Calculated properties

Compound & Symmetry & lab value & Functional & Volume [A^3/atom] \\
\hline
LiRaAgAs$_{2}$ (lithium radium silver arsenide) & F222 & - & PET-MAD-S 1.6 (machine-learned potential) & 23.9 \\
ordered ZnSn$_{0.5}$Si$_{0.5}$N$_{2}$ & Pna2$_{1}$ & - & r2SCAN+rVV10 & 11.7 \\
MgVGe & P4/nmm & - & GGA-PBEsol & 16.4 \\
scandium niobate & Cmmm & - & GGA-PBEsol & 11.8 \\
RbKPdCl$_{4}$ (rubidium potassium palladium chloride) & Pmmm & - & HSE06 & 32.2 \\
C$_{13}$H$_{12}$N$_{4}$O & P-1 & - & r2SCAN+rVV10 & 9.3 \\
Ni$_{4}$Zn$_{3}$In intermetallic & R-3m & - & r²SCAN & 12.5 \\
Cr$_{3}$Cu intermetallic & P6$_{3}$/mmc & - & GGA-PBEsol & 11.4 \\
Ti$_{3}$FeCu$_{2}$Al$_{3}$ intermetallic & P-62m & - & r²SCAN & 14.4 \\
Ga$_{2}$Si$_{2}$O$_{7}$ & P-1 & - & r²SCAN & 11.0 \\
BaSrAuSb & F-43m & - & HSE06 & 33.2 \\
Sc$_{3}$CoIr$_{2}$ intermetallic & Cmmm & - & r²SCAN & 16.2 \\
Zn$_{2}$Ga$_{5}$Sn intermetallic & Immm & - & r²SCAN & 18.5 \\
Y$_{3}$CuAl$_{3}$Si$_{2}$ (yttrium copper aluminum silicide) & P-62m & - & GGA-PBEsol & 18.7 \\
Ca$_{4}$Ag$_{3}$Au$_{2}$ intermetallic & P-3m1 & - & r²SCAN & 23.9 \\
lanthanum copper oxysulfide & P4/nmm & volume 17.00 Å³/atom (diffraction) & optB88-vdW & 17.0 \\